Simulation summary

Task: estimate the r2SCAN meta-GGA result for the Hf-Rh-Au compound Hf2RhAu (C2/m).
Answer: volume 18.8 A^3/atom

Task: estimate the WC result for AgPdO2 (Pmmm).
Answer: volume 13.5 A^3/atom

Q: What does r2SCAN meta-GGA give for the Nd-Ag-Sn compound Nd3Ag4Sn4 (Immm)?
A: The volume is 24.3 A^3/atom.

Q: What does DFT (PBEsol) give for InSbSnS (R3m)?
A: The volume is 29.8 A^3/atom.

Q: What does r2SCAN meta-GGA give for the Mn-Co-Al compound MnCo2Al3 (P4/mmm)?
A: The volume is 12.0 A^3/atom.

Task: estimate the r2SCAN+rVV10 result for PdPtNi4B2 (palladium platinum nickel boride) (Amm2).
Answer: volume 10.2 A^3/atom

Q: What does HSE06 hybrid DFT give for the Sc-Ag-Ga compound Sc2AgGa2 (P4/mbm)?
A: The volume is 19.1 A^3/atom.

Q: What does optB86b-vdW give for the Cr-Mn-In compound Cr2Mn3In (P4/mmm)?
A: The volume is 12.3 A^3/atom.

Task: estimate the DFT-LDA result for CsAgTe (cesium silver telluride) (P-6m2).
Answer: volume 34.2 A^3/atom

Q: What does r2SCAN meta-GGA give for the Ru-Ga compound RuGa3 (P42/mnm)?
A: The volume is 17.6 A^3/atom.
As measured, it has a volume of 17.56 Å³/atom (diffraction).

Q: What does rev-vdW-DF2 give for Zr2TiS2Se4 (P-3m1)?
A: The volume is 22.9 A^3/atom.

Q: What does PET-OMat-S (machine-learned potential) give for the Cr-Mn-Ni compound CrMnNi6 (P4/mmm)?
A: The volume is 11.1 A^3/atom.

Task: estimate the DFT (PBEsol) result for ZrFe6P4 (zirconium iron phosphide) (P-6m2).
Answer: volume 11.1 A^3/atom

Q: What does r2SCAN meta-GGA give for a random alloy of Cu2HgSiSe2S2 (Pmn21)?
A: The volume is 20.8 A^3/atom.

Task: estimate the r2SCAN+rVV10 result for C16H8F4I2N2O2 (P-1).
Answer: volume 12.3 A^3/atom
Measurements on it find a volume of 12.67 Å³/atom (90 K, diffraction).

Task: estimate the LAK result for K2Au2HfTe4 (C222).
Answer: volume 34.2 A^3/atom

Task: estimate the r2SCAN+rVV10 result for Ba3CaTe4 (Cmmm).
Answer: volume 40.4 A^3/atom

Q: What does r2SCAN meta-GGA give for Pd8Cu2Ge (palladium copper germanide) (C2/m)?
A: The volume is 14.3 A^3/atom.

Task: estimate the DFT (PBEsol) result for the Ir-Ni-Cu compound Ir3Ni2Cu (P3m1).
Answer: volume 12.7 A^3/atom

Task: estimate the r2SCAN+rVV10 result for Cs2Se4S (P-1).
Answer: volume 33.7 A^3/atom

Q: What does TM give for Au2Ga (I4/mmm)?
A: The volume is 16.6 A^3/atom.
Measurements on Au2Ga (Cmc21) find a volume of 16.81 Å³/atom (diffraction).

Task: estimate the DFT (PBEsol) result for the V-Cu compound VCu7 (Fm-3m).
Answer: volume 11.8 A^3/atom

Q: What does r2SCAN meta-GGA give for Pt3In2S2 (R-3m)?
A: The volume is 19.3 A^3/atom.

Task: estimate the r2SCAN+U result for a randomly mixed alloy of GdSc0.125Ti0.875O3 (Pnma).
Answer: volume 11.9 A^3/atom